First-principles data

Li2MgCdBi2 (space group P-4m2, No. 115) by HSE06 → calculated bandgap energy 0.35 eV
Li5NAt2 (space group Immm, No. 71) by r2SCAN shifted to the HSE06 gap → long-wavelength limit of the optical refractive index n_∞ 2.08, high-frequency dielectric constant ε_∞ 4.32, n(589 nm) 2.19, Δn (long-wavelength limit) 0.024, double refraction for 589 nm light 0.031, reciprocal dispersive power 11
Gd2S3-type Y2O3 (space group Pnma), interstitial Fe by the study of a defect (r2SCAN, against HSE06's band edges) → E_form (mid-gap Fermi level, growth conditions favoring the defect) 2.00 eV, interstitial formation energy at mid-gap (elemental reference) 2.00 eV
CuAu6Sn (space group P4/mmm, No. 123) by r2SCAN → V_zz(Cu) 0.69 ×10²¹ V/m², asymmetry parameter of the electric field gradient at Cu 0.00, modulus of the copper nuclear quadrupole coupling e²Qq/h 3.69 MHz, highest Cu NQR frequency 1.84 MHz, V_zz(Sn) 2.48 ×10²¹ V/m², asymmetry parameter of the electric field gradient at Sn 0.00
CaCo4Ge6 (space group I-42m) by r2SCAN (remark: metallic, and in good metals electrons carry most of the heat) → bulk/shear modulus ratio 1.98, longitudinal sound velocity 5.63 km/s, S-wave velocity V_S 3.09 km/s, Debye sound velocity v_D 3.45 km/s, Debye temperature (Θ_D) 416 K, theoretical minimum κ_L 1.1 W/m-K
Y2AuPd3 (space group P4mm, No. 99) by PBEsol → lowest ω_opt(Γ) (< 0 if imaginary) 59.31 cm⁻¹
Sr3Cu2Zn9 (space group Immm) by r2SCAN → number of electrons in occupied 3d states per Cu atom 9.8, Cu 3d-band center vs. E_F (occupied states) -3.03 eV, number of electrons in occupied 3d states per Zn atom 10, Zn 3d-band center vs. E_F (occupied states) -7.43 eV
MgZn2SSe2 (space group I-4m2), (100) surface, 6.0 Å film by HSE06 → E_vac − E_CBM 3.27 eV
Na2Ni3O6 (space group C2/m) by r2SCAN+U → formation energy -1.23 eV per atom
Tl2GeS3 (space group C2/m, No. 12) by r2SCAN+rVV10 → formation energy -0.49 eV per atom
Ni16CrSi7O32 (space group Cm, No. 8) by r2SCAN+U → shear modulus μ 79 GPa, modulus of elasticity 203 GPa
Mo2RuRh3Si2 (space group I4mm), -0.8% uniaxial strain along [110] by vdW-DF2 → DOS near E_F (about ±0.2 eV) 0.484 states/eV per atom
α-Zr2N2S, under uniaxial strain of -2.4% in the [0001] direction, other dimensions fixed by mTASK → calculated bandgap energy 1.41 eV; vs measured: Zr2N2S (P63/mmc): optical gap 2.9 eV (film, nanostructure, 99 nm, ellipsometry)
Pd8Bi2Sb (space group Immm, No. 71) by r2SCAN → V/N 17.8 A^3/atom
Sn2TeSe (space group R-3m) by r2SCAN+rVV10 → single-crystal elastic constant C11 91.6 GPa, single-crystal elastic constant C12 23.5 GPa, single-crystal elastic constant C13 37.8 GPa, single-crystal elastic constant C33 74.0 GPa, single-crystal elastic constant C44 50.5 GPa, single-crystal elastic constant C14 21.9 GPa
CuCoAlO4 (space group P4_122, No. 91) by r2SCAN+U → average vibrational frequency of the copper atoms 264 cm⁻¹, average vibrational frequency of the cobalt atoms 223 cm⁻¹, average vibrational frequency of the aluminum atoms 413 cm⁻¹, average vibrational frequency of the oxygen atoms 481 cm⁻¹
orthorhombic Ta2NiSe5, (041) surface, top layer Se (out of 3 Se), then Se, a half-occupied layer of Ta, Ni, Se, Ta, 3 Se, 2 Se (out of 3 Se) and Se by r2SCAN+rVV10 → surface formation energy 0.27 J/m²
NiAsO2 (space group P1, No. 1) by HSE06 → calculated bandgap energy 1.86 eV
a-Si0.43N0.29H0.28 (mass density 2.331 g cm⁻³) by r2SCAN+rVV10 (remark: a learned potential made the glass) → harmonic vibrational heat capacity per unit mass at 500 K 1.10 kJ/(kg K), harmonic vibrational heat capacity per unit mass at 600 K 1.18 kJ/(kg K)
Ac3ScP2N6 (space group P-3m1) by r2SCAN → B_0 131 GPa
GaAsAl4N2P4 (space group Cm, No. 8) by r2SCAN → reciprocal of the direction-averaged inverse hole effective mass 1.082 m₀
Nd3Si2S8Br (space group C2/c, No. 15), (110) surface, top layer a half-occupied layer of Br, then Nd, from the bulk band edges by r2SCAN (remark: 4f levels left out) → surface IP 6.52 eV
HfNi3Ga2 (space group P6_3/mmc, No. 194) by r2SCAN → minimum Ni–Ga interatomic distance 2.40 Å, minimum Hf–Ni interatomic distance 2.67 Å
Y2Pd5Ge2 (space group P4/mmm) by r2SCAN → B_0 131 GPa
FeRu4ZnGa2 (space group P4/mmm) by r2SCAN + SOC → m_L(Fe) with spins along the c direction 0.054 μB, m_L(Ru) with spins along the c direction -0.008 μB
TaCrIr2 (space group I4/mmm) by r2SCAN + SOC → orbital moment per Cr atom (M ∥ a) 0.043 μB, orbital moment per Ir atom (M ∥ a) -0.010 μB
Nb2VRh (space group P4/mmm, No. 123), (001) plane strained biaxially by +3% by PBEsol → lowest ω_opt(Γ) (< 0 if imaginary) 116.4 cm⁻¹
BaSr3O4 (space group Cmmm), interstitial Sr by r2SCAN with HSE06 band edges (remark: further charges may be stable) → zero-phonon line (ZPL) for hole capture at q = +1 3.69 eV, relaxation energy E_rel (hole capture, initial charge +1) 0.90 eV, ⟨ħω⟩ (h⁺ capture, initial q = +1) 40 meV, lower bound on the HR factor for hole capture at charge +1 22.7, vertical emission energy for radiative hole capture by the +1 state 2.79 eV
Ta6Cd3Ag (space group Amm2, No. 38) by PBEsol → lowest ω_opt(Γ) (< 0 if imaginary) 45.98 cm⁻¹
La4Mg3Ga (space group R-3m, No. 166), ε_[1-100] = +1.5%, uniaxial by MACE-MPA-0 (machine-learned potential) → lowest ω_opt(Γ) (< 0 if imaginary) 57.09 cm⁻¹
NiPt2O6 (space group C2/c, No. 15) by r2SCAN+U → shear modulus μ 57 GPa, modulus of elasticity 144 GPa
WNi14Ga (space group P4/mmm) by r2SCAN → E_above_hull 40 meV per atom, crystal binding energy relative to isolated atoms 4.80 eV per atom, mass density 10.2 g/cm3, DFT+SOC formation energy -0.052 eV per atom